When Hf₂SiGe (Amm2, #38) (with the lattice vectors of Ti₂SiGe) is calculated with PBEsol, the electron-phonon resistivity at 300 K is 9.0 μΩ·cm. We ran r2SCAN on Rh₃Pt (I4/mmm, #139) and found that its electron-phonon resistivity at 300 K is 6.3 μΩ·cm. We ran r2SCAN on AlB2-type MgB2 (P6/mmm) and found that its electron-phonon resistivity at 300 K is 6.4 μΩ·cm. In the lab, it shows a resistivity of 9.6 μΩ cm (polycrystal, 300 K). When LiCaNi₂Ge₂ (Pmn2₁, #31) is calculated with r2SCAN, the electron-phonon resistivity at 300 K is 24.9 μΩ·cm. We ran r2SCAN on NbW₄VC₆ (P6̄m2, #187) and found that its electron-phonon resistivity at 300 K is 39.4 μΩ·cm. When Mg₃Sc₃Zn₂Al (P6̄2m, #189) (with the lattice vectors of Mg₃Y₃Zn₂Al) is calculated with r2SCAN, the electron-phonon resistivity at 300 K is 47.4 μΩ·cm. We ran r2SCAN on TaNi₂Te₂ (Pnma, #62) and found that its electron-phonon resistivity at 300 K is 59.9 μΩ·cm. When V4Re3Os (Im-3m) is calculated with r2SCAN, the electron-phonon resistivity at 300 K is 15.8 μΩ·cm. We ran r2SCAN on theta-CuAl2 (I4/mcm) and found that its electron-phonon resistivity at 300 K is 5.6 μΩ·cm. Experimentally, it has a resistivity of 8 μΩ cm (body-centered tetragonal). When MoPd2Au (P4/mmm) is calculated with PBEsol+SOC, the electron-phonon resistivity at 300 K is 9.7 μΩ·cm. We ran PBEsol on Nb₄InC₂P (P6̄m2, #187) and found that its electron-phonon resistivity at 300 K is 25.4 μΩ·cm. We ran r2SCAN on AlB2-type TaB₂ (P6/mmm, #191) and found that its electron-phonon resistivity at 300 K is 12.0 μΩ·cm. Measurements on it find a resistivity of 14 μΩ cm.